{"compound": "fluorite-type PtSn2", "space_group": "Fm-3m", "method": "rSCAN", "V/N [Å³/atom]": 22.7, "measured": "volume 22.25 Å³/atom (diffraction)"}
{"compound": "TlPt2S3", "space_group": "P63mc, No. 186", "method": "r2SCAN+rVV10", "net magnetization [μB per atom]": 0.00}
{"compound": "Al2PSb", "space_group": "P-4m2", "method": "PET-OMAD-S (machine-learned potential)", "shear modulus (VRH average) [GPa]": 33.17, "Young's modulus (Voigt–Reuss–Hill average) [GPa]": 85.02, "elastic stiffness constant C11 [GPa]": 116.0, "elastic stiffness constant C12 [GPa]": 30.33, "elastic stiffness constant C13 [GPa]": 48.90, "elastic stiffness constant C33 [GPa]": 95.70}
{"compound": "Li2NiGe", "space_group": "F-43m", "method": "r²SCAN", "mass per unit volume [g/cm³]": 5.00, "energy relative to the most stable decomposition products [meV per atom]": 3, "cohesive energy [eV per atom]": 3.27, "N(E_F) [per eV per atom]": 0.41}